For Ta, the first electron affinity is 32 kJ/mol. For Zr, the first electron affinity is 42 kJ/mol. The first electron affinity of In is 37 kJ/mol. Yb has no positive first electron affinity: its atomic anion is unbound. The element Re has a first electron affinity of 5.8 kJ/mol.